{"compound": "Ga2TaSbO8", "space_group": "Cmmm, orthorhombic", "system": "for T = 600 K", "method": "r2SCAN meta-GGA", "median phonon mean free path for heat conduction [nm]": 10, "median v_g of heat-carrying phonons [km s⁻¹]": 3.3, "median phonon lifetime (heat-carrying modes) [ps]": 3.0}
{"compound": "RaEuCl4", "space_group": "P4/mmm, tetragonal", "method": "r2SCAN+rVV10", "m_e* (DOS) [m_0]": 0.31, "electron effective density of states (Nc) at 300 K [cm^-3]": 4.2e+18, "energy distance to the next-lowest conduction band with the same spin orientation [eV]": 0.75, "E_CBM(opposite spin) − E_CBM [eV]": 0.25, "hole DOS effective mass [m_0]": 17, "300 K effective density of valence-band states N_V [cm^-3]": 1.8e+21}
{"compound": "Ti3AlC", "space_group": "Pm-3m", "system": "+2.4% biaxial strain in the (001) plane, other dimensions held", "method": "DFT (PBEsol)", "remark": "without LO-TO splitting", "highest optical phonon frequency at Γ [cm^-1]": 702}
{"compound": "LaY2Sn7", "space_group": "Cmmm, orthorhombic", "method": "r2SCAN meta-GGA", "remark": "metallic, and in good metals electrons carry most of the heat", "bulk modulus divided by modulus of rigidity": 1.75, "v_l [km s⁻¹]": 3.90, "S-wave velocity V_S [km s⁻¹]": 2.22, "mean sound speed [km s⁻¹]": 2.47, "T_D [K]": 245, "minimum phonon thermal conductivity [W/m-K]": 0.52}
{"compound": "Cu5(BO3)Se", "space_group": "C2/m", "method": "r2SCAN+rVV10", "crystal density [g/cm³]": 5.49, "energy above the lowest-energy combination of other phases [meV per atom]": 156, "crystal binding energy relative to isolated atoms [eV atom⁻¹]": 4.62}
{"compound": "Ag2CrS2F", "space_group": "P-3m1, trigonal", "method": "HSE06 hybrid DFT", "calculated smallest direct band-gap energy E_g,dir [eV]": 1.58}
{"compound": "Pu2Pd2In", "space_group": "P4/mbm, tetragonal", "system": "(100) facet, t_film = 3.7 Å", "method": "DFT (PBEsol)", "remark": "not the ground state", "work function [eV]": 3.05}
{"compound": "palladium(II) disulfate (PdS2O7)", "space_group": "P21/c, monoclinic", "method": "HSE06 hybrid DFT", "calculated VBM–CBM gap [eV]": 3.57}
{"compound": "AISe (AgInSe2)", "space_group": "R-3m, rhombohedral", "system": "uniaxial strain ε = +0.75% along [1-100]", "experiment": "unstrained AgInSe2 (I-42d): band gap 1.18 eV", "method": "HSEsol", "remark": "doubtful", "calculated VBM–CBM gap [eV]": 0.29}
{"compound": "CuAu-ordered CuInS2", "space_group": "P-4m2", "system": "+2% biaxial strain in the (100) plane", "experiment": "unstrained CuInS2 (I-42d): highest zone-centre phonon 328 cm⁻¹ (infrared spectroscopy)", "method": "DFT (PBEsol)", "remark": "without LO-TO splitting", "highest optical phonon frequency at Γ [cm^-1]": 295}
{"compound": "ordered Mg0.5Zn0.5Cu2", "space_group": "F-43m, cubic", "method": "r2SCAN meta-GGA", "volume [Å³ per atom]": 13.4}
{"compound": "Co2Cu5Al", "space_group": "R-3m, rhombohedral", "system": "uniaxial strain ε = -1.5% along [0001]", "method": "PBEsol+DMFT", "calculated VBM–CBM gap [eV]": 0.00}